Calculated properties

Fr2AgInBr6 in Fm-3m | r2SCAN+rVV10 | volume 33.3 Å³/atom
Li3CuAgO4 in Cm | MACE-MPA-0 (machine-learned potential) | volume 11.0 Å³/atom
C13H13N5O6 in P-1 | r2SCAN+rVV10 | volume 9.4 Å³/atom
huebnerite MnWO4 | DFT-HSE06 | volume 11.6 Å³/atom; vs experiment: volume = 11.50 Å³/atom (diffraction)
WZn3As4 in P-1 | r2SCAN+rVV10 | volume 18.2 Å³/atom
CoF2 in Pa-3 | DFT-r2SCAN | volume 10.6 Å³/atom; vs experiment: CoF2 (P42/mnm): volume = 11.69 Å³/atom (diffraction)
C10H14CrN2NaO8 in C2/c | r2SCAN+rVV10 | volume 8.7 Å³/atom
EuRu4Sb12 in Im-3 | LAK | volume 25.3 Å³/atom
Ca6ZnSi2 in Immm | DFT-r2SCAN | volume 29.3 Å³/atom
LiScNiSi in F-43m, biaxially strained by +2.4% in the (001) plane | DFT-r2SCAN | volume 13.5 Å³/atom
TlSe-type In0.5Ga0.5Te | DFT (LDA) | volume 28.1 Å³/atom
Ta2Co2Al in P4/mbm, biaxially strained by +1.5% in the (001) plane | DFT-r2SCAN | volume 14.4 Å³/atom